At the r2SCAN meta-GGA level, TaCuO3 (space group C2/m) shows a calculated energy band gap of 1.79 eV. Experimentally, TaCuO3 (R-3c) has a band gap of 2.23 eV (powder, diffuse reflectance).
At the r2SCAN + spin-orbit coupling level, Rh3MnTi2 (space group Cmmm) shows a mL(Ti) with spins along the c direction of -0.005 μ_B.
According to HSE06 hybrid DFT, SrNi3Rh4O12 (space group Im-3) has a maximum absolute local magnetic moment on Ni (atomic-sphere integration) of 1.15 μ_B.
At the r2SCAN shifted to the HSE06 gap level, Cu3P4O14 (space group P-1) shows a calculated absorption onset relative to the band gap of 0.11 eV, a direct optical absorption onset E_onset at 10 μm⁻¹ of 1.96 eV and an ideal PCE at 0.5 μm absorber thickness (direct transitions only) of 23.9 %.